We ran r2SCAN on Na11Mn8(AsO4)As8 (P2) and found that its ρ is 3.76 g/cc, its decomposition energy (negative if stable) is 60 meV/atom and its crystal binding energy relative to isolated atoms is 3.28 eV per atom. We ran LDA on ScAlN2 (P4/mmm) and found that its atomic volume is 10 Å^3/atom. We ran LDA on antifluorite Mg2Sn (Fm-3m) and found that its Voigt–Reuss–Hill shear modulus is 29.29 GPa, its VRH Young's modulus is 73.47 GPa, its C11 is 83.77 GPa, its C12 is 32.81 GPa, its C44 is 32.15 GPa and its polycrystalline Poisson's ratio ν (Hill average) is 0.254. Experiment gives Mg2Sn (Fm-3m) a shear modulus of 34.2 GPa (single crystal, isotropic average of measured single-crystal elastic constants), a C11 of 82 GPa, a C12 of 20.8 GPa (sound velocities) and a C44 of 36.6 GPa. When 2H-SnS2 (P-3m1) is calculated with GW (G0W0@PBE), the calculated lowest direct band-gap energy E_dir is 2.601 eV. Measurements on SnS2 (P-3m1) find a smallest direct gap of 2.88 eV (optical measurement). When Fe2OCl4 (Cmc21) (transition: Néel) is calculated with r2SCAN+U+rVV10 fit to orders, the Curie-Weiss temperature from energy mapping is -818 K, the spin-wave bandwidth from exchange constants fitted to magnetic orderings is 25 meV and the magnon speed from a fit to the energies of magnetic configurations is 10.4 km/s. When trigonal magnesium antimonide is calculated with PET-OMAD-S (machine-learned potential), the atomic volume is 26 Å^3/atom. In the lab, it shows a volume of 26.18 Å³/atom (diffraction). When orthorhombic NaTaO3 (Pnma) is calculated with r2SCAN, the formation enthalpy is -2.9 eV per atom. Measurements on NaTaO3 (Pnma) find a formation enthalpy of -1378 kJ/mol (orthorhombic perovskite, powder, 298 K, oxide melt solution calorimetry with thermochemical cycle). We ran r2SCAN+rVV10 on Cs2Zn8O9 (R-3m) and found that its calculated minimum direct band gap is 1.52 eV. We ran HSE06 defect energies in mass action on a 4H-SiC crystal grown in hydrogen (10^−0.5 bar, 2200 °C, anion share 1) with Al incorporated at 10^20.5 cm⁻³ (remark: hydrogen from H2 or its compound with the anion, whichever gives it the lower chemical potential; in holes, at the solubility limit) and found that its doping limit in cm⁻³ (log10) is 19.38. We ran HSE06 on Hf3Pt3ZnSb2 (Imm2) and found that its calculated band gap is 1.0 eV. When Ca2PtZn (Amm2) is calculated with r2SCAN, the magnetization M is 0.0 Bohr magnetons per atom. We ran r2SCAN+U on Ca2FeNbO6 (R3) and found that its largest atomic magnetic moment is 3.97 μ_B, its saturation magnetization is 0.00 T and its energy gain of the FM state over the most stable alternative spin configuration is -17 meV per magnetic atom. We ran an optimally tuned hybrid with spin-orbit coupling on YSiF7 (P21) and found that its calculated band gap is 13.5 eV. When rock-salt ScSe (Fm-3m) is calculated with PBEsol, the atomic volume is 20 Å^3/atom. Experimentally, it has a volume of 20.09 Å³/atom (diffraction). When Rb2HgNiCl6 (P-3m1) is calculated with r2SCAN+rVV10, the ρ is 4.01 g/cc, the decomposition energy (negative if stable) is 43 meV/atom and the crystal binding energy relative to isolated atoms is 3.03 eV per atom. We ran r2SCAN+U on Pb6Fe2O9 (I4/mmm) and found that its formation enthalpy is -1.4 eV per atom.